Simulation summary

r2SCAN meta-GGA run on In₄Sb₃As [#215], Sb 3d XPS peak, reference: antimony, in space group 166 finished: binding energy with respect to E_F = 527.35 eV, binding energy shift ΔE_B = -0.85 eV, initial-state BE shift = -1.01 eV, core-level shift due to final-state effects = 0.17 eV
GFN1-xTB (tight binding) run on In₅NP₄ [#44] finished: bulk modulus K = 66 GPa
r2SCAN+rVV10+SOC run on CaCu5-type SrPt₅ finished: atomic volume = 18.4 Å^3/atom [measured: volume 18.35 Å³/atom (diffraction)]
r2SCAN meta-GGA run on Cu₂AsPS₂ [#144] finished: theoretical density = 4.53 g cm⁻³, decomposition energy (negative if stable) = 37 meV/atom, E_coh per atom = 3.56 eV/atom
r2SCAN+rVV10 run on copper aluminum diselenide (101) with a tetragonal germanium dioxide (110) overlayer finished: work of separation = 1.10 J/m2, shortest interfacial contact distance = 1.87 Å, interface dipole (ID) = 0.03 eV
r2SCAN meta-GGA run on intermetallic BaAu₉Zn₃ [#12] finished: real part of the dielectric function at 633 nm = -17, dielectric loss factor ε″ at 633 nm wavelength = 16
r2SCAN meta-GGA run on V₂CoNiIr₂Al₂ [#115] finished: real part of the dielectric function at 633 nm = 15, dielectric loss factor ε″ at 633 nm wavelength = 17
r2SCAN+rVV10 with HSE06 band edges run on ZnInAsTe [#160], vacancy on the tellurium sublattice, in the growth that favours it most (remark: further charges may be stable) finished: defect formation enthalpy with the Fermi energy at midgap = 1.91 eV
r2SCAN+rVV10 with HSE06 band edges run on GeSb₄S₇ [#11], sulfur-site fluorine, site 2e at 0.39 0.25 0.04, in the growth that favours it most finished: defect formation enthalpy with the Fermi energy at midgap = 0.25 eV
r2SCAN+rVV10 with HSE06 band edges run on monoclinic molybdenum ditelluride (001)/rhombohedral indium monoselenide (0001) interface (remark: this method failed a lab check: a barrier's change between two metals on one substrate) finished: n-type Schottky barrier = 0.240 eV, p-type Schottky barrier = 0.884 eV
PET-OMat-S (machine-learned potential) run on ScZr₂MgN (scandium zirconium magnesium nitride) [#123], +1.6% biaxial strain in the (001) plane finished: atomic volume = 18.8 Å^3/atom
r2SCAN meta-GGA run on millerite (NiS) [R3m] finished: orbital-resolved DOS at E_F for Ni 3d (eV⁻¹ per Ni atom) = 0.41, orbital-resolved DOS at E_F for S 3p (eV⁻¹ per S atom) = 0.29